DFT results

r²SCAN predicts that S4Y2Zn (110) (Pnma, no. 62) (terminated by 2 S, with ZnS2 beneath) has an occupied surface-state energy referenced to the valence band top of 0.38 eV and an isotropic part of the surface stress tensor (positive for tension) of 0.5 N/m.
r²SCAN gives As3Ca2CuRh4 (P-4m2, no. 115) a bulk modulus B0 of 133 GPa.
r²SCAN gives perovskite-type BRh3Y a logarithmic volume derivative of the magnetic moment of 6.39 and a bulk modulus of 195 GPa.
r²SCAN predicts that Ir7Sc4Sn6 (Im-3m, no. 229) (remark: metallic, and in good metals electrons carry most of the heat) has a Pugh's ratio B/G of 1.85, a longitudinal acoustic velocity of 4.90 km s⁻¹, a vt of 2.74 km s⁻¹, a vm of 3.05 km s⁻¹, a characteristic Debye temperature Θ of 345 K and a theoretical minimum κL of 0.83 W/(m·K).
r²SCAN predicts that F12HfK6 (R-3, no. 148) has a V/N of 19.2 Å^3/atom.
r²SCAN gives CP3Sc8Te4 (R-3m, no. 166) a DOS(EF) of 0.41 per eV per atom.
r²SCAN predicts that LaPd9Sr2 (P6_3/mmc, no. 194) has a V/N of 19.2 Å^3/atom.
HSE gives alpha-vanadium pentoxide (Pmmn, no. 59) (uniaxial strain ∥ [010]: +4.5%) (remark: doubtful: it relaxed to a cell whose proportions differ from the given one's by over 8%) a V/N of 13.6 Å^3/atom. Experiment gives unstrained V2O5 (Pmmn) a volume of 12.65 Å³/atom (diffraction).